Simulation summary

Calculations on Ga3Ge [Pm-3m] with r2SCAN yield a states at the Fermi level of 0.37 per eV per atom.

Calculations on wurtzite CdSe [P6$_3$mc] with r2SCANh yield a computed least direct gap of 1.64 eV. When CdSe (P63mc) is measured, the band gap is 1.74 eV (hexagonal).

With SevenNet-0 (machine-learned potential), we obtain for cubic Ir$_7$Mo [Fm$\bar{3}$m] a lowest optical phonon at the zone centre (negative if imaginary) of 18.67 cm⁻¹.

With the study of a defect in DD-RSH-CAM (with r2SCAN+rVV10's lattice and size correction), we obtain for N$_{\mathrm{O}}$ in triclinic C$_8$O$_{15}$S [P1] a defect's donor level by DD-RSH-CAM, below the conduction-band bottom of 6.73 eV, a defect's acceptor level by DD-RSH-CAM, above the valence-band top of 5.07 eV and a defect's deepest level by DD-RSH-CAM, from the nearer band edge of 4.94 eV.

With r2SCAN with HSE06's edges, we obtain for KY(CO3)2 [C2/c] a Schottky barrier for electrons against Al(001) by r2SCAN with HSE06's edges of 1.87 eV and a Schottky barrier for holes against Al(001) by r2SCAN with HSE06's edges of 4.32 eV.

Calculations on tetragonal MoBaO$_4$ (-3% biaxial strain in the (001) plane) with PET-OMat-S (machine-learned potential) yield a volume of 16.9 Å³ per atom. Experiment gives unstrained MoBaO4 (I41/a) a volume of 16.67 Å³/atom (298 K, diffraction).

Calculations on tetragonal Ni$_2$PtCo$_2$ [I4/mmm] with PET-OMat-S (machine-learned potential) yield a volume of 11.9 Å³ per atom.

Calculations on NaAuC2 [P4/mmm] with r2SCAN yield an electrons per atom (filled shells, Au 5d) of 9.5, a band centre from the valence band top (filled shells, Au 5d) of -2.79 eV, an electrons per atom (filled shells, C 2p) of 3.3 and a band centre from the valence band top (filled shells, C 2p) of -3.21 eV.